Mn-Ni-Bi compound MnNi2Bi (space group Fm-3m, no. 225) / r2SCAN+rVV10 / E_f: 0.1 eV/atom
potassium sodium plutonium iodide (KNa2PuI6) (space group R3, no. 146) / r2SCAN+rVV10 / dNN(Pu–I): 3.11 Å / dNN(Na–I): 3.14 Å / dNN(K–I): 3.39 Å
LiO8P2Sb (space group C2/m, no. 12) / DFT (r2SCAN) / density ρ: 3.50 g/cc / crystal binding energy relative to isolated atoms: 4.93 eV/atom
AlB2-type CaSi2 (space group P6/mmm, no. 191) / hybrid DFT (HSE06) / V/N: 20 Å³/atom; vs experiment: CaSi2 (P-3m1): volume = 22.25 Å³/atom (diffraction)
cesium palladium chloride (CsPdCl3) (space group Ibam, no. 72) / r2SCAN+rVV10 / average electron effective mass: 4.40 m_0
Ag3Cu4 (space group I4/mmm) / DFT (PBEsol) / electronic density of states near the Fermi level (within about 0.2 eV): 0.295 states/eV per atom
Mn2FeRh9 (space group P4/mmm) / DFT (r2SCAN) / Vzz at the Mn nucleus: -0.70 ×10²¹ V/m² / asymmetry parameter η of the Mn EFG tensor: 0.00 / Mn quadrupolar coupling constant CQ (absolute value): 5.61 MHz / highest NQR transition frequency for Mn: 1.68 MHz / Vzz at the Fe nucleus: -1.08 ×10²¹ V/m² / asymmetry parameter η of the Fe EFG tensor: 0.00
kesterite Cu2GeS4Zn, antisite copper on the zinc sublattice, at the defect's most favorable μ limit / r2SCAN with HSE06 band edges (remark: further charges may be stable) / defect formation energy E^f for a mid-gap Fermi level: -0.06 eV